First-principles data

trigonal Cd2HgS3 in P3m1, lattice parameters set to HgZn2S3 values by GGA-PBEsol → hole effective mass (harmonic mean over directions) 0.195 mₑ
zinc-blende indium phosphide in F-43m by LDA (remark: without LO-TO splitting) → top zone-centre optical mode 303 1/cm; vs observed: highest zone-centre phonon = 302 cm⁻¹ (zinc blende, confocal micro-Raman)
orthorhombic CCsNS in Pnma, under +1.2% shear between [010] and [001] by GGA-PBEsol → static k value 6
CaMgH in P4/nmm by GGA-PBEsol → 300 K nanowire resistivity for a square cross section 8 nm on a side 21.8 μΩ·cm, phonon-limited resistivity–density product at room temperature 33.4 μΩ cm g/cm³